First-principles data

crystal & space group & case & method & remark & result & measured \\
\hline
CoTi2O5 & Cmcm & temperature: 300 & HSE06 hybrid DFT & - & share of the heat-carrying phonons' scattering that is by four-phonon collisions at 300 K by the Boltzmann equation in HSE06 8.7 %; free path beyond which half of the heat is carried at 300 K by the Boltzmann equation in HSE06 57.8 nm & - \\
Y5As4Te & Immm & - & r2SCAN+rVV10 & metallic, and in good metals electrons carry most of the heat & bulk over shear modulus 1.46; longitudinal sound speed 5.19 km/s; transverse sound speed 3.10 km/s; mean sound speed 3.43 km/s; Debye temperature 348 K; minimum lattice thermal conductivity 0.74 W/(m K) & - \\
NiAs-type AlAs & - & - & WC & - & volume 18 Å³ per atom & AlAs (F-43m): volume = 22.67 Å³/atom (diffraction) \\
Ba2LaCo2TaO8 & P2/m & - & r2SCAN+U & - & energy above hull 16 meV/atom; density 7.26 g/cm³; formation energy with spin-orbit coupling -2.826 eV/atom & - \\